DFT results

Task: estimate the HSE06 result for ordered AlTa0.5Nb0.5Se4 in Immm.
Answer: formation energy from the elements -0.7 eV per atom

Q: What does r²SCAN give for Pt3BBi in C2/m?
A: The imaginary dielectric function ε2 (interband only) at 3 eV is 14 and the imaginary dielectric function ε2 (interband only) at 5 eV is 9.2.

Task: estimate the r²SCAN result for Mg2Ag3In in Cmmm.
Answer: Bader partial charge averaged over Mg sites 1.57 e, Bader partial charge averaged over Ag sites -1.08 e and Bader partial charge averaged over In sites 0.11 e

Q: What does optPBE-vdW give for B1 MgO?
A: The cell volume per atom is 10 Å³/atom.
Experimentally, MgO (Fm-3m) has a volume of 9.35 Å³/atom (300 K, diffraction).

Task: estimate the EV93 result for MgBeHg2S4 in I-42m.
Answer: calculated energy gap 1.7 eV

Q: What does r2SCAN+rVV10 give for La5Bi4As in I4/mmm?
A: The cell volume per atom is 35 Å³/atom.

Task: estimate the r2SCAN with spin–orbit coupling result for Mn4CuZnC2 in P-6m2.
Answer: MAE per unit volume 1.10 MJ/m³, magneto-crystalline anisotropy energy E_MCA 0.15 meV per magnetic atom, anisotropy field 2.0 T, magnetic hardness parameter √(K/(μ₀M_s²)) 0.87, upper limit of the energy product 366 kJ/m³ and total spin magnetisation (μ₀M_spin) 1.36 T

Task: estimate the r2SCAN with spin–orbit coupling result for electrons in Li3N in P6/mmm.
Answer: Seebeck coefficient S at room temperature and doping concentration 1e+18 cm⁻³ -393 uV/K, Seebeck coefficient S at room temperature and doping concentration 1e+19 cm⁻³ -218 uV/K, Seebeck coefficient S at room temperature and doping concentration 1e+20 cm⁻³ -117 uV/K and Seebeck coefficient S at room temperature and doping concentration 1e+21 cm⁻³ -34 uV/K

Task: estimate the r²SCAN result for Zr21S8 in I4/m.
Answer: incompressibility 126 GPa

Q: What does r2SCAN with HSE06 band edges give for an O-on-N substitution in ordered Sc0.125Ga0.875N in Cm (Wyckoff site 2a, (x, y, z) = (0.76, 0, 0.65), atomic chemical potentials minimizing the defect formation energy)?
A: The E_form at the VBM (q = +1) is -1.65 eV, the E_form at the VBM (q = 0) is 1.71 eV and the E_form at the VBM (q = -1) is 5.89 eV.

Q: What does r²SCAN give for Sb3Ir on top of a-HfO2 (remark: a learned potential made the glass)?
A: The separated-electrode WF is 4.520 eV and the work of separation W_sep without relaxation is 0.276 J m⁻².

Q: What does r2SCAN+rVV10 give for Sn(NH2)2F2 in C2/m (evaluated at temperature T = 300 K)?
A: The cubic-to-harmonic force ratio in percent at classical thermal displacements is 19.

Q: What does r2SCAN+rVV10 give for tetragonal Hf2Ge(211)/rhombohedral RbYS2(0001) (remark: this method failed a lab check: work of separation)?
A: The ideal work of separation (W_sep) is 0.290 J m⁻².

Q: What does r2SCAN+U give for MnVO4 in Imma?
A: The energy above hull (E_hull) is 5 meV atom⁻¹ and the calculated density is 4.46 g/cm³.

Q: What does r2SCAN with HSE06 band edges give for Ho on Na's site in Na2Ba2UO2S4 in P-1 (in the growth that favours it most) (remark: further charges may be stable)?
A: The energy of defect formation with the Fermi level at the gap centre is 0.28 eV.

Q: What does r²SCAN give for Ca2Pd2Ag in Immm?
A: The imaginary dielectric function ε2 (interband only) at 0.5 eV is 24, the imaginary dielectric function ε2 (interband only) at 0.75 eV is 33, the imaginary dielectric function ε2 (interband only) at 1 eV is 23, the imaginary dielectric function ε2 (interband only) at 1.25 eV is 15, the imaginary dielectric function ε2 (interband only) at 1.5 eV is 12 and the imaginary dielectric function ε2 (interband only) at 2 eV is 11.